crystal & symmetry & case & observed & functional & result \\
\hline
ordered Al$_{0.75}$Ga$_{0.25}$O & C2, No. 5 & - & - & HSE06 & length of lattice vector a 4.995 Å; lattice parameter b 8.290 Å; c lattice constant 4.998 Å; ρ 3.473 g/cc; mean nearest-neighbor separation 1.891 Å; conventional-cell β 97.33 deg \\
GeH2Cl2 & C2/m & - & - & r2SCAN+rVV10 & length of lattice vector a 6.679 Å; lattice parameter b 3.860 Å; ρ 2.278 g/cc; mean nearest-neighbor separation 1.903 Å; conventional-cell β 104.8 deg \\
Zn$_{2}$SiO$_{4}$ & R$\bar{3}$, No. 148 & - & a = 13.94, c = 9.31 Å (willemite) & PBE0 & length of lattice vector a 13.979 Å; c lattice constant 9.316 Å \\
Sc$_{2}$InAl$_{2}$N$_{5}$ & R$\bar{3}$m, No. 166 & external pressure of 12 GPa & - & r2SCAN & length of lattice vector a 3.035 Å; c lattice constant 37.31 Å; ρ 5.500 g/cc; mean nearest-neighbor separation 2.120 Å; shortest bond length from Sc to its first coordination sphere 2.185 Å; first-shell Sc bond distance (max.) 2.185 Å \\
Pd$_{3}$NiSn$_{2}$Sb$_{6}$ & R$\bar{3}$, No. 148 & - & - & r2SCAN & length of lattice vector a 9.181 Å; c lattice constant 11.16 Å; ρ 8.230 g/cc; mean nearest-neighbor separation 2.634 Å; shortest bond length from Sn to its first coordination sphere 2.683 Å; first-shell Sn bond distance (max.) 2.880 Å \\
Mn5Si & Cmmm & at 4 GPa & - & PBEsol & length of lattice vector a 3.860 Å; lattice parameter b 8.391 Å; c lattice constant 3.865 Å; ρ 8.033 g/cc; mean nearest-neighbor separation 2.378 Å; shortest bond length from Mn to its first coordination sphere 2.371 Å \\
Hf3Ge2 & P4/mbm & - & a = 7.06, c = 3.72 Å (U3Si2 type) & B3LYP & length of lattice vector a 7.185 Å; c lattice constant 3.755 Å \\
rock-salt ScS & - & - & a = 5.192 Å (Guinier powder X-ray diffraction) & r2SCAN & length of lattice vector a 5.218 Å \\
Sr2SnSe5 & P21212 & - & a = 12.057, b = 16.583, c = 8.639 Å (293 K, diffraction, on the paper's own axes) & AM05 & length of lattice vector a 12.074 Å; lattice parameter b 16.503 Å; c lattice constant 8.604 Å \\
gamma-GaSe & R3m & - & a = 3.747, c = 23.91 Å (γ); GaSe (hexagonal): density 5.03 g/cm³ (300 K) & r2SCAN+D3(BJ) & length of lattice vector a 3.755 Å; c lattice constant 24.08 Å; ρ 5.038 g/cc; mean nearest-neighbor separation 2.443 Å \\
ordered Sc$_{0.5}$Al$_{0.5}$N & P3m1, No. 156 & - & - & r2SCAN & length of lattice vector a 3.323 Å; c lattice constant 5.184 Å; ρ 3.347 g/cc; mean nearest-neighbor separation 1.939 Å; shortest bond length from Sc to its first coordination sphere 2.026 Å; first-shell Sc bond distance (max.) 2.163 Å \\
Cu$_{5}$In & P$\bar{6}$2m, No. 189 & tin replacing indium, sublattice concentration 1/6 & - & r2SCAN & length of lattice vector a 4.607 Å; c lattice constant 4.256 Å; average bond length at the dopant site (12 nearest neighbors) 2.682 Å; relative change in volume per atom 0.173 % \\
Hf$_{2}$Zr$_{2}$S$_{5}$Se$_{3}$ & Pm, No. 6 & - & - & r2SCAN+D3(BJ) & length of lattice vector a 6.385 Å; lattice parameter b 3.688 Å; c lattice constant 12.02 Å; ρ 5.496 g/cc; mean nearest-neighbor separation 2.573 Å; conventional-cell β 90.59 deg \\
tetragonal WSi2 & I4/mmm & - & a = 3.21, c = 7.829 Å (tetragonal) & OFR2 & length of lattice vector a 3.207 Å; c lattice constant 7.798 Å \\
TaSe$_{2}$ & Fmm2, No. 42 & +1% biaxial strain parallel to (010) & unstrained TaSe2 (α): density 8.6 g/cm³ & r2SCAN+D3(BJ) & length of lattice vector a 3.492 Å; lattice parameter b 13.00 Å; c lattice constant 6.014 Å; ρ 8.245 g/cc; mean nearest-neighbor separation 2.597 Å; shortest bond length from Se to its first coordination sphere 2.597 Å \\
ordered LaHg$_{0.75}$Zn$_{0.25}$ & P4/mmm, No. 123 & external pressure of 8 GPa & - & r2SCAN & length of lattice vector a 3.711 Å; c lattice constant 14.84 Å; ρ 9.934 g/cc; mean nearest-neighbor separation 3.191 Å; mean bond length between the Hg site and its 14 nearest neighbours 3.459 Å \\
OsO$_{2}$F$_{4}$ & P6$_{1}$, No. 169 & +0.5% biaxial strain parallel to (0001) & - & r2SCAN+D3(BJ) & length of lattice vector a 4.925 Å; c lattice constant 27.11 Å; ρ 5.219 g/cc; mean nearest-neighbor separation 1.792 Å; shortest bond length from Os to its first coordination sphere 1.680 Å; first-shell Os bond distance (max.) 1.910 Å \\
tetragonal KN$_{3}$ & - & - & a = 6.094, c = 7.056 Å (KHF2 type, tetragonal, X-ray diffraction) & RPBE & length of lattice vector a 6.416 Å; c lattice constant 7.568 Å \\
orthorhombic Ba$_{2}$In$_{2}$O$_{5}$ & - & lead replacing indium (6-fold site), sublattice concentration 1/8 & - & r2SCAN & length of lattice vector a 16.68 Å; lattice parameter b 6.221 Å; c lattice constant 6.035 Å; average bond length at the dopant site (6 nearest neighbors) 2.288 Å; relative change in volume per atom 2.115 % \\
TiSiC$_{2}$ & P$\bar{4}$m2, No. 115 & - & - & r2SCAN & length of lattice vector a 3.190 Å; c lattice constant 4.619 Å; ρ 3.531 g/cc; mean nearest-neighbor separation 1.942 Å; shortest bond length from C to its first coordination sphere 1.913 Å; first-shell C bond distance (max.) 2.029 Å \\
BaAg$_{3}$Sb$_{2}$ & C2/m, No. 12 & - & - & r2SCAN & length of lattice vector a 17.63 Å; lattice parameter b 4.674 Å; c lattice constant 8.383 Å; ρ 7.464 g/cc; mean nearest-neighbor separation 2.931 Å; conventional-cell β 114.8 deg \\
Hg$_{5}$SSe$_{2}$Te$_{2}$ & R3m, No. 160 & - & - & PBEsol & length of lattice vector a 4.406 Å; c lattice constant 54.09 Å; ρ 7.931 g/cc; mean nearest-neighbor separation 2.654 Å \\
CdGaSbSe & R3m, No. 160 & -3% biaxial strain parallel to (0001) & - & HSE06 & length of lattice vector a 4.205 Å; c lattice constant 21.73 Å; ρ 5.732 g/cc; mean nearest-neighbor separation 2.542 Å; shortest bond length from Sb to its first coordination sphere 2.596 Å; first-shell Sb bond distance (max.) 2.785 Å \\
B2 HfRu & Pm$\bar{3}$m, No. 221 & - & a = 3.233 Å (diffraction) & vdW-DF3-opt2 & length of lattice vector a 3.221 Å \\